Computed values

Formula, Symmetry, System, observed, Method, Remark, Result
Ba4Bi3KO, "I4/mcm, #140", -, -, r2SCAN+rVV10, -, one-dimensional rms displacement of K atoms at 0 K 0.070 Å; one-dimensional rms displacement of Ba atoms at 0 K 0.042 Å; one-dimensional rms displacement of Bi atoms at 0 K 0.038 Å; one-dimensional rms displacement of O atoms at 0 K 0.067 Å
EuGa2Al2, I4/mmm, -, -, DFT (PBEsol), -, ħω_p (majority spin) 2.2 eV; plasma frequency of the minority-spin carriers 3.0 eV; minority-spin density of states at the Fermi level 0.15 per eV per atom; spin-resolved e-ph coupling parameter λ (minority spin) 0.36
Ga2Ni8P, "Immm, #71", -, -, r2SCAN meta-GGA, -, average Bader charge of Ni -0.06 e; average Bader charge of Ga 0.38 e; average Bader charge of P -0.27 e
C4NbTi2W, "P4mm, #99", -, -, r2SCAN+SOC, -, computed band gap 0.00 eV
Ag2Pt3, "I4/mmm, #139", "(001)-oriented surface, 10.1 Å thick layer", -, DFT (PBEsol), -, N(E) within ~0.2 eV of EF 1.224 states/eV per atom
Ni2Zn3Ge, Fd-3m, -, -, r2SCAN meta-GGA, -, plasma frequency ωp 4.77 eV; √⟨v_F²⟩ 6.08 ×10⁵ m/s; ρ·λ 13.6 ×10⁻¹⁶ Ω m²
AmK5O5, "C2/m, #12", -, -, r2SCAN meta-GGA, -, CBM effective mass 4.50 m₀
Ba2Cl2Cu3O4, "I4/mmm, #139", -, -, revPBE+D3, -, magnetic moment per atom 0.07 μB/atom
HfMg8Mn3, "P3m1, #156", -, -, DFT (PBEsol), -, formation energy 0.51 eV atom⁻¹
IrSn4, "C2/m, #12", -, -, vdW-DF2, -, N(E) within ~0.4 eV of EF 0.392 states/eV per atom
C8H6O5Zn, "Pca21, #29", -, -, r2SCAN with spin–orbit coupling, -, spin-orbit-induced spin splitting in the valence band 0.00 meV; conduction-band spin splitting Δc 0.00 meV
KLi2F3, Immm, -1.6% biaxial strain in the (010) plane, -, DFT (PBEsol), -, strain energy Es 1.632 meV/atom; average of the two in-plane principal stresses (tension taken as positive) -1.480 GPa
double perovskite Ba2MoO6Zn, -, -, -, HSE06 hybrid DFT, -, volume 13.3 A^3/atom
CdMg2Te5Zn2, "I-4m2, #119", 300 K, -, r2SCAN+rVV10, -, median mean free path Λ of thermal energy carriers 83 nm; median phonon group velocity (heat-carrying modes) 1.7 km s⁻¹; κ-weighted median phonon relaxation time 57 ps
CaGa2Pt, "Cmcm, #63", -, -, r2SCAN meta-GGA, -, "L* value 77; a* 3; b* value 1; CIE 1976 a,b chroma 3"
AgMg2Ni, "Fm-3m, #225", -, -, DFT (PBEsol), -, lowest zone-center optical phonon frequency (negative if imaginary) 105.6 1/cm; e-ph coupling constant 0.221; electronic mean free path ℓ at 300 K 18.18 nm
columbite-type NiV2O6, Pbcn, "(100) surface, ending in O over V, from the bulk band edges", -, HSE06 hybrid DFT, -, E_vac − E_CBM 5.38 eV
Ba2S6U, "P42/nmc, #137", -, -, r2SCAN+rVV10, -, energy above the convex hull 0.0 meV/atom; atomization energy per atom 4.99 eV atom⁻¹; density 5.02 g/cm^3; spin-orbit-corrected formation energy per atom -1.781 eV atom⁻¹
MnP-type PdSi, "Pnma, #62", +0.75% uniaxial strain parallel to [010], unstrained PdSi (Pnma): volume 14.51 Å³/atom (diffraction), PET-OMat-S (machine-learned potential), -, volume 15.1 A^3/atom
Al2SrTe4, "P4/nbm, #125", -, -, r2SCAN+rVV10, -, electron effective mass in the ab plane 0.33 m₀; electron effective mass along c 0.26 m₀
Al5CaCu6, "Fddd, #70", -, -, r2SCAN meta-GGA, -, Ca 3d contribution to N(EF) in states per eV per Ca atom 0.31; Cu 3d contribution to N(EF) in states per eV per Cu atom 0.069; Al 3p contribution to N(EF) in states per eV per Al atom 0.26
BaGa2Te4, P4/nbm, -, -, r2SCAN+rVV10, -, magnetic moment per atom 0.00 μB/atom
HfIn7Ti5, "Imm2, #44", -, -, r2SCAN meta-GGA, -, volume 21.3 A^3/atom
Cu3Pt3Se8, "R-3m, #166", -, -, HSE06 hybrid DFT, -, max. abs. magnetic moment per Cu atom (within atomic spheres) 0.23 μB
Ca2YTe3, Immm, -, -, r2SCAN+rVV10, -, DOS at the Fermi level 0.35 per eV per atom
CaZr(AsO4)2, I-4m2, -, -, r2SCAN meta-GGA, -, electric field gradient Vzz at Ca 2.20 ×10²¹ V/m²; asymmetry parameter of the electric field gradient at Ca 0.00; Ca NQCC (absolute value) 2.17 MHz; highest ν_NQR(Ca) 0.465 MHz; electric field gradient Vzz at Zr -3.93 ×10²¹ V/m²; asymmetry parameter of the electric field gradient at Zr 0.00
HfAl4C4, P-3m1, -, -, r2SCAN meta-GGA, -, one-dimensional rms displacement of Hf atoms at 298 K 0.053 Å; one-dimensional rms displacement of Al atoms at 298 K 0.063 Å; one-dimensional rms displacement of C atoms at 298 K 0.062 Å
GeIn2MgN4, "I-42m, #121", -, -, HSE06 hybrid DFT, -, lowest zone-center optical phonon frequency (negative if imaginary) 146.0 1/cm
Mo2Nb2Se5Te3, "P3m1, #156", -, -, DFT-LDA, -, N(E) within ~0.4 eV of EF 0.462 states/eV per atom; largest on-site spin moment 0.000 μB
Nb2Pd3Se8, "Pbam, #55", -, -, r2SCAN shifted to the HSE06 gap, -, n(0) 3.73; high-frequency relative permittivity 13.9; n at 589 nm 3.87; double refraction at long wavelengths 0.140; optical birefringence at 589 nm 0.380; photon energy hν at the 1 per micron onset of direct absorption 1.08 eV
GeLaSe4Tl, "Pbca, #61", lanthanum-on-germanium antisite defect (LaGe), -, r2SCAN+rVV10 with HSE06 band edges, -, (0/−) defect level above the top of the valence band 0.69 eV; (0/−) defect level below the bottom of the conduction band 1.30 eV
"melt-quenched amorphous B–Mg–Al–Si–O (23.4 at.% B, 7.8 at.% Mg, 7.4 at.% Al, 2.5 at.% Si and 58.9 at.% O)", -, -, -, r2SCAN+rVV10, a learned potential made the glass, harmonic cV at 100 K 0.304 kJ/(kg K); harmonic cV at 150 K 0.477 kJ/(kg K); harmonic cV at 200 K 0.626 kJ/(kg K); harmonic cV at 250 K 0.753 kJ/(kg K); harmonic cV at 300 K 0.860 kJ/(kg K); harmonic cV at 400 K 1.03 kJ/(kg K)